Simulation summary

Compound & Symmetry & System & Functional & Remark & Result & measured \\
\hline
Ca$_3$Ir$_4$Sn$_4$(100) surface & I-43m & 8.0 Å thick film & SG4 & doubtful: it includes the strain energy of another functional's geometry & surface energy 1.46 J/m2 & - \\
Na$_2$TmWO$_4$(PO$_4$) & Ibca & - & r²SCAN shifted to the HSE06 gap & - & refractive index at long wavelengths 1.71; electronic permittivity 2.91; refractive index at 589 nm 1.73; birefringence at long wavelengths 0.039; birefringence at 589 nm 0.041; Abbe number 49 & - \\
ordered ZrI$_{1.5}$Br$_{1.5}$ & P-62m & - & r²SCAN+rVV10 shifted to the HSE06 gap & - & onset of direct absorption at 10 per μm 1.39 eV; efficiency of an ideal solar cell 0.5 μm thick by direct absorption 19.8 % & - \\
C16H16ClN3O4 & P-1 & - & HSE06 & - & theoretical band gap 4.35 eV & - \\
KEuPSe$_4$ & P2$_1$/m & - & optB86b-vdW & - & net moment 0.99 μB/atom & - \\
SrCoF$_4$ & I4$_1$/a & - & r²SCAN+U and HSE06 & - & static permittivity 11.3 & - \\
YbAgGe & P-62m & - & r²SCAN & - & volume 20.6 Å³/atom & volume 19.81 Å³/atom (diffraction) \\
C$_{16}$H$_{12}$F$_2$N$_2$O & P-1 & - & r²SCAN+rVV10 & - & electron density of states mass 6.4 m_e; effective density of conduction states at 300 K 4e+20 per cm³; distance to the next conduction band 0.16 eV; hole mass 9.7 m_e; hole density of states mass 8.2 m_e; effective density of valence states at 300 K 5.9e+20 per cm³ & - \\
LaAu$_4$Al$_8$Si & P4mm & - & r²SCAN & - & electrons per atom (filled shells, La 5d) 2.3; band centre from the Fermi level (filled shells, La 5d) -2.75 eV; electrons per atom (filled shells, La 4f) 0.2; band centre from the Fermi level (filled shells, La 4f) -1.88 eV; electrons per atom (filled shells, Au 5d) 9.5; band centre from the Fermi level (filled shells, Au 5d) -6.22 eV & - \\
Ta$_4$AlC$_3$(0001) surface & P6$_3$/mmc & - & r²SCAN & - & surface energy 2.38 J/m2 & - \\
Zr$_4$PbCdC$_2$ & P-6m2 & lattice parameters set to Zr$_4$GeCdC$_2$ values & PBEsol & - & density of states within about 0.2 eV of the Fermi level 0.519 states/eV per atom & - \\
iron distannide & C2/m & - & r²SCAN & - & mean Bader basin volume (Fe) 13.9 Å³; mean Bader basin volume (Sn) 25.1 Å³ & - \\
La$_3$MnGaS$_7$(10-10) surface & P6$_3$ & terminated by half a plane of Mn over S, from the bulk band edges & r²SCAN & - & surface ionization energy 4.87 eV & - \\
Co4Si3O12 & I-42d & (103) surface, no spin & r²SCAN & may be polar & surface energy 1.63 J/m2 & - \\
wurtzite silicon carbide & - & mobile holes (h⁺) & PBEsol on HSE06 bands + spin-orbit coupling & - & conductivity mass at 300 K (a) 1.1 m_e; conductivity mass at 300 K (c) 1.4 m_e & - \\
Ba$_3$AgFe$_2$O$_9$ & P-3m1 & - & r²SCAN+U & - & mean Bader basin volume (Ag) 11.8 Å³; mean Bader basin volume (Ba) 20.5 Å³; mean Bader basin volume (Fe) 7.0 Å³; mean Bader basin volume (O) 11.9 Å³ & - \\
SrIn$_4$Ga$_2$ & Cmmm & - & r²SCAN & - & volume 25.5 Å³/atom & - \\
ScNi4Au & F-43m & - & r²SCAN & - & mean Bader charge (Sc) 1.64 e; mean Bader charge (Ni) -0.23 e; mean Bader charge (Au) -0.73 e & - \\
CsAgS & P4/nmm & - & rev-vdW-DF2 & - & net moment 0.00 μB/atom & - \\
fcc aluminum & - & - & r²SCAN & - & rms displacement along one axis at 298 K (Al) 0.090 Å & - \\
BaPt$_2$Si$_2$ & Fddd & - & r²SCAN & - & theoretical band gap with spin-orbit coupling 0.00 eV & - \\
Fr5KH6 & C2/m & - & r²SCAN+rVV10 & - & energy above hull 13 meV/atom; density 5.18 g/cm³; formation energy with spin-orbit coupling -0.232 eV/atom & - \\
Cu$_2$SiTe$_4$ & I-42m & - & r²SCAN+rVV10 & - & energy of formation -0.05 eV/atom & - \\
rhombohedral TbCu₃FeTi₃O₁₂ & R-3, No. 148 & temperature: 300 & HSE06 & without scattering by spins & lattice thermal conductivity in its best direction at 300 K by the Boltzmann equation in HSE06 3.74 W/(m K); mean lattice thermal conductivity with one isotope of each element at 300 K by the Boltzmann equation in HSE06 3.66 W/(m K); lattice thermal conductivity along a at 300 K by the Boltzmann equation in HSE06 3.74 W/(m K); lattice thermal conductivity along b at 300 K by the Boltzmann equation in HSE06 3.74 W/(m K); lattice thermal conductivity along c at 300 K by the Boltzmann equation in HSE06 3.43 W/(m K) & - \\
Sr$_3$HgIn & Cmcm & - & r²SCAN & - & states at Fermi level with spin-orbit coupling 0.67 per eV per atom & - \\
Ba$_2$Zn$_2$Ga$_2$Cr$_7$Sn$_2$O$_{22}$ & P-3m1 & temperature: 600 K & r²SCAN+U & metallic, and in good metals electrons carry most of the heat; the lattice part leaves out scattering by electrons, so may be too high & lattice thermal conductivity 3.0 W/(m K); isotopically pure lattice thermal conductivity 3.1 W/(m K); lattice thermal conductivity in 100 nm grains 2.5 W/(m K); lattice thermal diffusivity 0.92 mm²/s; isochoric heat capacity 3.32 MJ/(m³ K); heat capacity weighted anharmonic linewidth percent of frequency 2.4 & - \\
a-HfSiO$_4$–crystalline HfZrC$_2$ interface, with 4.5 O/nm² at the interface & - & - & r²SCAN & a learned potential made the glass & work function of the parted electrode 4.405 eV & - \\
AuOF & R-3 & electrons & r²SCAN + spin-orbit coupling & - & Seebeck coefficient at 300 K (doping 1e+18 per cm³) -638 μV/K; Seebeck coefficient at 300 K (doping 1e+19 per cm³) -440 μV/K; Seebeck coefficient at 300 K (doping 1e+20 per cm³) -246 μV/K; Seebeck coefficient at 300 K (doping 1e+21 per cm³) -73 μV/K & - \\
C$_{24}$H$_{30}$N$_8$O$_6$S$_2$ & P-1 & - & r²SCAN+rVV10 & - & hole mass (at 3° from a) 8.5 m_e; hole mass (at 6° from the normal to the ac plane) 40 m_e & - \\
Ba$_4$InReO$_8$ & Cmmm & - & r²SCAN & - & mean electron mass 7.10 m_e & - \\
VIrSi & P-6m2 & - & r²SCAN & - & wavelength (dip in reflectance) 570 nm; reflectance (dip in reflectance) 49 % & - \\
V$_3$Ru & Pm-3n & - & LAK & - & volume 13.9 Å³/atom & - \\